CeP2O7 (cubic, Pa-3, 40 atoms per cell, powder X-ray diffraction) was studied experimentally, and its unit cell volume equals 637.6 Å³.
Sc2O3 (Ia-3, 80 atoms per cell) was studied experimentally, and its unit cell volume equals 954.5 Å³.
LiNi6Si6 (P6/mmm, 39 atoms per cell, single crystal, X-ray diffraction) was studied experimentally, and its unit cell volume equals 469.1 Å³.
PuP (NaCl type, Fm-3m, Z = 4) was studied experimentally, and its unit cell volume equals 179.8 Å³.
As measured, ThP (rock-salt, Fm-3m, Z = 4) is found to have a unit cell volume of 197.1 Å³.
As measured, Cr (Im-3m, 2 atoms per cell, annealed, X-ray diffraction) is found to have a unit cell volume of 24.01 Å³.
TbZn2 (Imma, Z = 4, diffraction) was studied experimentally, and its unit cell volume equals 241.8 Å³.
LaH2 (β (fluorite), Fm-3m, 12 atoms per cell, 300 K) was studied experimentally, and its unit cell volume equals 182.3 Å³.
BaNiS2 (P4/nmm, 8 atoms per cell, diffraction) was studied experimentally, and its unit cell volume equals 174.5 Å³.
Cr2CuO4 (I-42d, 28 atoms per cell, diffraction) was studied experimentally, and its unit cell volume equals 283.8 Å³.
As measured, ZrAs (B1, Fm-3m, 8 atoms per cell) is found to have a unit cell volume of 160.4 Å³.
DyRu4B4 (LuRu4B4 type, I41/acd, Z = 8) was studied experimentally, and its unit cell volume equals 832.3 Å³.
Fe2S3O12 (R-3, hexagonal axes, 102 atoms per cell, diffraction) was studied experimentally, and its unit cell volume equals 1303 Å³.
Ho2Te5O13 (P-1, 40 atoms per cell, diffraction) was studied experimentally, and its unit cell volume equals 612.2 Å³.
As measured, MnLu2Se4 (spinel, Fd-3m, Z = 8) is found to have a unit cell volume of 1482 Å³.
As measured, TiNi2In (Fm-3m, 16 atoms per cell, X-ray diffraction) is found to have a unit cell volume of 226.8 Å³.
Sr3SiO5 (P4/ncc, 36 atoms per cell, diffraction) was studied experimentally, and its unit cell volume equals 515.4 Å³.
GdPd3 (cubic AuCu3 type, Pm-3m, Z = 1, 300 K, powder X-ray diffraction) was studied experimentally, and its unit cell volume equals 68.51 Å³.
FeSb2O4 (schafarzikite, P42/mbc, 28 atoms per cell, synthetic) was studied experimentally, and its unit cell volume equals 439.9 Å³.
Rb2TcF6 (P-3m1, Z = 1, 200 K, diffraction) was studied experimentally, and its unit cell volume equals 145.9 Å³.
Nd2O3 (trigonal A-type, P-3m1, 5 atoms per cell, ceramic, 2 K, neutron powder diffraction) was studied experimentally, and its unit cell volume equals 76.22 Å³.
C5H8O3NCl (P212121, Z = 4, 293 K, diffraction) was studied experimentally, and its unit cell volume equals 767.1 Å³.
As measured, CrP (Pnma, 8 atoms per cell) is found to have a unit cell volume of 100.4 Å³.
K3TbSi2O7 (P63/mcm, 78 atoms per cell, diffraction) was studied experimentally, and its unit cell volume equals 1218 Å³.